Computed values

Compound  Space group  System  observed  Theory  Result
wurtzite indium nitride (InN)  P6₃mc  -  linear thermal expansion coefficient 3.8 10⁻⁶/K (wurtzite, 298 K), linear thermal expansion coefficient 3.8 10⁻⁶/K (in the basal plane, 295 K), linear thermal expansion coefficient 2.9 10⁻⁶/K (along c), heat capacity 41.7 J/(mol K) (298 K)  PET-OMAD-S (machine-learned potential)  lowest optical phonon at the zone centre (negative if imaginary) 78.02 cm⁻¹; mean linear thermal expansion coefficient at 300 K 5.154 10⁻⁶/K; thermal expansion coefficient across the c axis at 300 K 4.044 10⁻⁶/K; thermal expansion coefficient along the c axis at 300 K 7.374 10⁻⁶/K; mean Grüneisen parameter at 300 K 0.948; heat capacity at constant pressure at 300 K 39.58 J/(mol K)
monoclinic NaNi₂TeO₆  C2  element: Ni  -  a learned potential, harmonic, at constant volume, on a structure that the potential relaxed and DFT didn't  harmonic heat capacity at 298 K by a learned potential 184 J/(mol K)
cubic lithium sulfide (Li2S)  -  at 15 GPa  Li2S (cubic, Fm-3m) at ambient pressure: standard entropy 60.7 J/(mol K) (298 K)  GGA-PBEsol  lowest optical phonon at the zone centre (negative if imaginary) 483.4 cm⁻¹; mean linear thermal expansion coefficient at 300 K 8.337 10⁻⁶/K; mean Grüneisen parameter at 300 K 0.935; heat capacity at constant pressure at 300 K 55.23 J/(mol K); entropy at 298.15 K 44.88 J/(mol K)
monoclinic Rh₃Te₄  C2/m  -  -  PBEsol, quasi-harmonic to first order, at constant pressure  heat capacity at constant pressure at 300 K by PBEsol 172.9 J/(mol K)